Crystal  Space group  System  Functional  Bulk elastic modulus [GPa]  expt.
alpha-aluminum fluoride  -  -  DFT (r2SCAN)  47  bulk modulus 53.06 GPa (powder, 295 K, diamond-anvil X-ray diffraction)
ReCo8  I4/mmm  -  DFT (r2SCAN)  217  -
tetragonal Ag4Mg5Ge  P4/mmm  -  DFT (r2SCAN)  68  -
monoclinic AgCuCs4As2  C2/m  -  r²SCAN+rVV10  20  -
tetragonal BiAl2Sc5  I4/mcm  -  DFT (r2SCAN)  69  -
orthorhombic Pd6NiNb  Fmmm  -  DFT (r2SCAN)  197  -
monoclinic Fe5B2N2F10  P21  -  r²SCAN+U  65  -
orthorhombic NiWB  Pnma  -  DFT (r2SCAN)  336  -
SrMg2F6  P-31m  -  DFT (r2SCAN)  74  -
tetragonal K2CaZr(C2O4)4·8H2O  I-4  -  DFT (r2SCAN)  31  -
ZrPd2Cu  I4/mmm  -  DFT (r2SCAN)  172  -
monoclinic Co2Zr4AsP  Pm  -  DFT (r2SCAN)  143  -
tetragonal AgBaSi6  P4/mmm  in the BaAgGa6 lattice  DFT (PBEsol)  36  -
beta-triuranium octoxide  -  -  r²SCAN+U  154  -
beta-nickel oxalate  -  -  r²SCAN+U  69  -
tetragonal GaRh2B2  I4/mmm  -  DFT (r2SCAN)  226  -